Compound & Space group & Case & experiment & Theory & Remark & Result \\
\hline
monoclinic VTiNaF6 & C2/c, #15 & - & - & HSE06 hybrid DFT & - & magnitude of the largest V magnetic moment within atomic spheres 2.27 Bohr magnetons; magnitude of the largest Ti magnetic moment within atomic spheres 0.72 Bohr magnetons \\
hexagonal Al3AuMg2 & P63/mmc, #194 & - & - & r2SCAN meta-GGA & - & resistivity × MFP, worst axis 28.0 ×10⁻¹⁶ Ω m² \\
tetragonal Zn2Ag2Ca & I4/mmm, #139 & - & - & r2SCAN meta-GGA & - & D(E_F) 0.43 per eV per atom \\
AlZr2C MAX phase & P63/mmc, #194 & - & - & r2SCAN meta-GGA & - & Zr 4d orbital occupancy per atom 2.9; mean energy of the filled zirconium 4d states measured from the Fermi level -2.26 eV; Al 3p orbital occupancy per atom 2.2; mean energy of the filled aluminum 3p states measured from the Fermi level -1.87 eV; C 2p orbital occupancy per atom 3.3; mean energy of the filled carbon 2p states measured from the Fermi level -3.03 eV \\
La3Zn3SbSi2O14 & P321 & - & - & r2SCAN meta-GGA & - & energy above the ground-state hull 2 meV atom⁻¹; E_coh per atom 5.72 eV atom⁻¹; mass per unit volume 5.51 g cm⁻³; formation energy E_f calculated with spin–orbit coupling (SOC) -2.768 eV atom⁻¹ \\
rhombohedral ErCsS2 & R-3m, #166 & - & - & Hartree-Fock & - & cell volume per atom 32 Å^3/atom \\
MnCu3Au3 & P63/m & - & - & r2SCAN meta-GGA & - & net magnetic moment μ 0.0 μ_B/atom \\
monoclinic LaK2P2S7 & P21/c, #14 & - & volume = 25.58 Å³/atom (169 K, diffraction) & r2SCAN+rVV10 & - & cell volume per atom 25 Å^3/atom \\
tetragonal Ba4Sb2N & I4/mmm, #139 & - & - & r2SCAN+rVV10 & - & Drude plasma frequency 2.29 eV; r.m.s. Fermi speed 4.08 ×10⁵ m/s; ρ_0 × λ 45.2 ×10⁻¹⁶ Ω m²; lowest plasma frequency ω_p 0.69 eV; plasma frequency along the direction where it is highest 2.76 eV; ρ × λ (best axis) 32.1 ×10⁻¹⁶ Ω m² \\
monoclinic BiTlP2S6 & P21, #4 & - & band gap = 1.81 eV (optical) & r2SCAN with spin–orbit coupling & - & r2SCAN band gap with spin-orbit coupling 1.51 eV \\
rhombohedral HfCdN2 & R-3m, #166 & - & - & WC & - & cell volume per atom 13 Å^3/atom \\
pyrite-type FeSe2 & - & missing iron atom (VFe) & - & r2SCAN with HSE06 band edges & further charges may be stable & number of singly occupied orbitals in the -2 charge state 0.00 \\